With a hybrid's calculation of manganese's light (HSE06 ΔSCF on r2SCAN+U's structure, scaled to measurement), we obtain for CdCs2P2O7 (space group #62) (ion: Mn2+) an energy of Mn²⁺'s emission of 2.03 eV.
With a hybrid's calculation of manganese's light (HSE06 ΔSCF on r2SCAN+U's structure, scaled to measurement), we obtain for GaZn2LiO4 (space group #36) an energy of Mn²⁺'s emission of 2.30 eV.
Calculations on ZnMg2Cl6 (space group #122) with a hybrid's calculation of manganese's light (HSE06 ΔSCF on r2SCAN+U's structure, scaled to measurement) yield an energy of Mn²⁺'s emission of 2.30 eV.
With a hybrid's calculation of manganese's light (HSE06 ΔSCF on r2SCAN+U's structure, scaled to measurement), we obtain for CdCs3Br4Cl (space group #140) an energy of Mn²⁺'s emission of 2.25 eV.
With a hybrid's calculation of manganese's light (HSE06 ΔSCF on r2SCAN+U's structure, scaled to measurement), we obtain for melilite-type MgCa2Ge2O7 an energy of Mn²⁺'s emission of 2.37 eV.
Calculations on α-CdSO4 with a hybrid's calculation of manganese's light (HSE06 ΔSCF on r2SCAN+U's structure, scaled to measurement) yield an energy of Mn²⁺'s emission of 2.27 eV.
With a hybrid's calculation of manganese's light (HSE06 ΔSCF on r2SCAN+U's structure, scaled to measurement), we obtain for CdP2O6 (space group #82) (ion: Mn2+) an energy of Mn²⁺'s emission of 2.42 eV.
Calculations on Mg2CaF6 (space group #62) with a hybrid's calculation of manganese's light (HSE06 ΔSCF on r2SCAN+U's structure, scaled to measurement) yield an energy of Mn²⁺'s emission of 2.52 eV.